We ran MACE-MPA-0 (machine-learned potential) on YPd [Cmcm] and found that its V/N is 22.9 Å³ per atom.

We ran DFT-r2SCAN on GaPd₅P [P4/mmm] and found that its V/N is 14.8 Å³ per atom.

When LiAcCl4 [I41/a] is calculated with r2SCAN+rVV10, the V/N is 25.9 Å³ per atom.

We ran LDA+U on BiNiHo [F4̄3m] (remark: doubtful: the cells may be in different spin or electronic states, so their differences needn't come from the stated change) and found that its V/N is 21.8 Å³ per atom.

When Au₃Hf [Pmmn] is calculated with vdW-DF2, the V/N is 20.3 Å³ per atom.

When C₁₁H₁₀Br₂O₂ [P1̄] is calculated with r2SCAN+rVV10, the V/N is 10.6 Å³ per atom.

When Ta₂K₃AsSe₁₁ [Cc] is calculated with vdW-DF2, the V/N is 31.1 Å³ per atom. In the lab, it shows a volume of 27.78 Å³/atom (diffraction).

When CaLaRhPt [Amm2] is calculated with DFT-r2SCAN, the V/N is 23.3 Å³ per atom.

When MnCuO₂ [P1̄] is calculated with DFT-PBEsol, the V/N is 11.2 Å³ per atom. When MnCuO2 (C2/m) is measured, the volume is 11.38 Å³/atom (diffraction).

We ran DFT-HSE06 on Ba2SrCaS4 [P2/m] (+1.5% uniaxial strain along [100]) and found that its V/N is 29.2 Å³ per atom.

We ran OFR2 on ZnCuPt₂ [P4/mmm] and found that its V/N is 13.7 Å³ per atom.

We ran r2SCAN+rVV10 on BiCdSrBaSb [Cmc2₁] and found that its V/N is 36.7 Å³ per atom.